Simulation summary

Formula	Symmetry	Functional	Result	experimental value
InAlBAs3	Pmn21	DFT (PBEsol)	lowest optical phonon at the zone centre (negative if imaginary) 45.21 cm⁻¹; mean linear thermal expansion coefficient at 300 K 4.514 10⁻⁶/K; mean Grüneisen parameter at 300 K 0.594; heat capacity at constant pressure at 300 K 130.32 J/(mol K); entropy at 298.15 K 172.50 J/(mol K)	-
orthorhombic AlBiO4 (aluminum bismuth oxide)	Cmmm, orthorhombic	DFT (r2SCAN)	lowest optical phonon at the zone centre (negative if imaginary) 124.6 cm⁻¹; mean linear thermal expansion coefficient at 300 K 4.691 10⁻⁶/K; mean Grüneisen parameter at 300 K 1.000; heat capacity at constant pressure at 300 K 110.34 J/(mol K); entropy at 298.15 K 101.82 J/(mol K)	-
AlB2-type NbB2	P6/mmm	PET-OMAD-S (machine-learned potential)	lowest optical phonon at the zone centre (negative if imaginary) 402.6 cm⁻¹; mean linear thermal expansion coefficient at 300 K 8.115 10⁻⁶/K; thermal expansion coefficient across the c axis at 300 K -4.010 10⁻⁶/K; thermal expansion coefficient along the c axis at 300 K 32.36 10⁻⁶/K; mean Grüneisen parameter at 300 K 2.014; heat capacity at constant pressure at 300 K 50.64 J/(mol K)	linear thermal expansion coefficient = 8 10⁻⁶/K, linear thermal expansion coefficient = 5.51 10⁻⁶/K (polycrystal, in the basal plane, 298 to 1023 K, high-temperature X-ray diffraction), linear thermal expansion coefficient = 8.4 10⁻⁶/K (along c), heat capacity = 48 J/(mol K) (hexagonal)
α-RuP4	-	DFT (PBEsol)	lowest optical phonon at the zone centre (negative if imaginary) 186.4 cm⁻¹; mean linear thermal expansion coefficient at 300 K 5.157 10⁻⁶/K; mean Grüneisen parameter at 300 K 1.156; heat capacity at constant pressure at 300 K 101.35 J/(mol K); entropy at 298.15 K 92.90 J/(mol K)	-
orthorhombic Ga2Al2N3Sb	Cmm2, orthorhombic	DFT (r2SCAN)	lowest optical phonon at the zone centre (negative if imaginary) 97.78 cm⁻¹; mean linear thermal expansion coefficient at 300 K 7.872 10⁻⁶/K; mean Grüneisen parameter at 300 K 1.296; heat capacity at constant pressure at 300 K 164.16 J/(mol K); entropy at 298.15 K 177.04 J/(mol K)	-
rhombohedral TlSiP	R3m, rhombohedral	DFT (r2SCAN)	lowest optical phonon at the zone centre (negative if imaginary) 31.26 cm⁻¹; mean linear thermal expansion coefficient at 300 K 5.886 10⁻⁶/K; thermal expansion coefficient across the c axis at 300 K 5.694 10⁻⁶/K; thermal expansion coefficient along the c axis at 300 K 6.269 10⁻⁶/K; mean Grüneisen parameter at 300 K 0.760; heat capacity at constant pressure at 300 K 66.66 J/(mol K)	-
Hf2C	Fd-3m	DFT (PBEsol)	lowest optical phonon at the zone centre (negative if imaginary) 127.1 cm⁻¹; mean linear thermal expansion coefficient at 300 K 4.459 10⁻⁶/K; mean Grüneisen parameter at 300 K 0.983; heat capacity at constant pressure at 300 K 61.98 J/(mol K); entropy at 298.15 K 79.38 J/(mol K)	-
defect chalcopyrite CdAl2S4	I-4, tetragonal	DFT (PBEsol)	lowest optical phonon at the zone centre (negative if imaginary) 86.80 cm⁻¹; mean linear thermal expansion coefficient at 300 K 6.981 10⁻⁶/K; mean Grüneisen parameter at 300 K 0.529; heat capacity at constant pressure at 300 K 151.41 J/(mol K); entropy at 298.15 K 190.47 J/(mol K)	-
MgIn3	Pm-3m	DFT (r2SCAN)	lowest optical phonon at the zone centre (negative if imaginary) 61.05 cm⁻¹; mean linear thermal expansion coefficient at 300 K 27.46 10⁻⁶/K; mean Grüneisen parameter at 300 K 2.210; heat capacity at constant pressure at 300 K 104.36 J/(mol K); entropy at 298.15 K 197.28 J/(mol K)	-
D022-TiGa3	-	PET-OMAD-S (machine-learned potential)	lowest optical phonon at the zone centre (negative if imaginary) 113.1 cm⁻¹; mean linear thermal expansion coefficient at 300 K 14.28 10⁻⁶/K; thermal expansion coefficient across the c axis at 300 K 11.54 10⁻⁶/K; thermal expansion coefficient along the c axis at 300 K 19.77 10⁻⁶/K; mean Grüneisen parameter at 300 K 1.741; heat capacity at constant pressure at 300 K 96.32 J/(mol K)	-
monoclinic GaAlSb2 (gallium aluminum antimonide)	P21/m, monoclinic	PET-OMAD-S (machine-learned potential)	lowest optical phonon at the zone centre (negative if imaginary) 28.54 cm⁻¹; mean linear thermal expansion coefficient at 300 K 4.566 10⁻⁶/K; mean Grüneisen parameter at 300 K 0.483; heat capacity at constant pressure at 300 K 93.72 J/(mol K); entropy at 298.15 K 147.16 J/(mol K)	-
TaNiCuAl	F-43m	DFT (PBEsol)	lowest optical phonon at the zone centre (negative if imaginary) 147.2 cm⁻¹; mean linear thermal expansion coefficient at 300 K 9.709 10⁻⁶/K; mean Grüneisen parameter at 300 K 1.913; heat capacity at constant pressure at 300 K 95.96 J/(mol K); entropy at 298.15 K 135.68 J/(mol K)	-
orthorhombic HfPb2GeO8	Cmm2, orthorhombic	DFT (r2SCAN)	lowest optical phonon at the zone centre (negative if imaginary) 71.83 cm⁻¹; mean linear thermal expansion coefficient at 300 K 4.056 10⁻⁶/K; mean Grüneisen parameter at 300 K 0.873; heat capacity at constant pressure at 300 K 232.8 J/(mol K); entropy at 298.15 K 244.4 J/(mol K)	-
cubic Ni-Ga-Sn compound NiGaSn	F-43m, cubic	DFT (PBEsol)	lowest optical phonon at the zone centre (negative if imaginary) 152.0 cm⁻¹; mean linear thermal expansion coefficient at 300 K 14.42 10⁻⁶/K; mean Grüneisen parameter at 300 K 1.923; heat capacity at constant pressure at 300 K 73.95 J/(mol K); entropy at 298.15 K 107.58 J/(mol K)	-
InAlN2	P3m1	PET-OMAD-S (machine-learned potential)	lowest optical phonon at the zone centre (negative if imaginary) 136.7 cm⁻¹; mean linear thermal expansion coefficient at 300 K 3.118 10⁻⁶/K; thermal expansion coefficient across the c axis at 300 K 3.787 10⁻⁶/K; thermal expansion coefficient along the c axis at 300 K 1.781 10⁻⁶/K; mean Grüneisen parameter at 300 K 0.647; heat capacity at constant pressure at 300 K 71.64 J/(mol K)	-
D019 YMg3	-	DFT (r2SCAN)	lowest optical phonon at the zone centre (negative if imaginary) 65.70 cm⁻¹; mean linear thermal expansion coefficient at 300 K 15.70 10⁻⁶/K; thermal expansion coefficient across the c axis at 300 K 14.58 10⁻⁶/K; thermal expansion coefficient along the c axis at 300 K 17.95 10⁻⁶/K; mean Grüneisen parameter at 300 K 1.273; heat capacity at constant pressure at 300 K 97.72 J/(mol K)	-
cubic Mg-Y-Ag compound MgYAg2	Fm-3m, cubic	PET-OMAD-S (machine-learned potential)	lowest optical phonon at the zone centre (negative if imaginary) 78.15 cm⁻¹; mean linear thermal expansion coefficient at 300 K 17.77 10⁻⁶/K; mean Grüneisen parameter at 300 K 1.899; heat capacity at constant pressure at 300 K 99.20 J/(mol K); entropy at 298.15 K 167.44 J/(mol K)	-
trigonal Cu2ZrP2 (copper zirconium phosphide)	P-3m1, trigonal	PET-OMAD-S (machine-learned potential)	lowest optical phonon at the zone centre (negative if imaginary) 101.0 cm⁻¹; mean linear thermal expansion coefficient at 300 K 11.23 10⁻⁶/K; mean Grüneisen parameter at 300 K 1.764; heat capacity at constant pressure at 300 K 114.60 J/(mol K); entropy at 298.15 K 151.35 J/(mol K)	-
half-Heusler ZrIrAs	F-43m, cubic	DFT (PBEsol)	lowest optical phonon at the zone centre (negative if imaginary) 174.7 cm⁻¹; mean linear thermal expansion coefficient at 300 K 6.754 10⁻⁶/K; mean Grüneisen parameter at 300 K 1.695; heat capacity at constant pressure at 300 K 71.16 J/(mol K); entropy at 298.15 K 97.05 J/(mol K)	-
cubic Y6Al2C (yttrium aluminum carbide)	Fm-3m, cubic	PET-OMAD-S (machine-learned potential)	lowest optical phonon at the zone centre (negative if imaginary) 36.55 cm⁻¹; mean linear thermal expansion coefficient at 300 K 9.686 10⁻⁶/K; mean Grüneisen parameter at 300 K 1.060; heat capacity at constant pressure at 300 K 209.88 J/(mol K); entropy at 298.15 K 306.63 J/(mol K)	-
pyrite-type PtBi2	-	PET-OMAD-S (machine-learned potential)	lowest optical phonon at the zone centre (negative if imaginary) 39.55 cm⁻¹; mean linear thermal expansion coefficient at 300 K 10.39 10⁻⁶/K; mean Grüneisen parameter at 300 K 1.704; heat capacity at constant pressure at 300 K 74.55 J/(mol K); entropy at 298.15 K 141.18 J/(mol K)	PtBi2 (α): linear thermal expansion coefficient = 11 10⁻⁶/K (293 K)
Heusler ZrCu2In	-	DFT (PBEsol)	lowest optical phonon at the zone centre (negative if imaginary) 135.3 cm⁻¹; mean linear thermal expansion coefficient at 300 K 12.20 10⁻⁶/K; mean Grüneisen parameter at 300 K 1.932; heat capacity at constant pressure at 300 K 98.76 J/(mol K); entropy at 298.15 K 149.56 J/(mol K)	-
3R-AgAlO2	-	DFT (PBEsol)	lowest optical phonon at the zone centre (negative if imaginary) 100.2 cm⁻¹; mean linear thermal expansion coefficient at 300 K 7.224 10⁻⁶/K; thermal expansion coefficient across the c axis at 300 K 9.061 10⁻⁶/K; mean Grüneisen parameter at 300 K 1.306; heat capacity at constant pressure at 300 K 74.24 J/(mol K); entropy at 298.15 K 70.92 J/(mol K)	-
trigonal YSc4AlN6 (yttrium scandium aluminum nitride)	P-3m1, trigonal	DFT (PBEsol)	lowest optical phonon at the zone centre (negative if imaginary) 108.0 cm⁻¹; mean linear thermal expansion coefficient at 300 K 8.607 10⁻⁶/K; mean Grüneisen parameter at 300 K 1.889; heat capacity at constant pressure at 300 K 233.3 J/(mol K); entropy at 298.15 K 202.2 J/(mol K)	-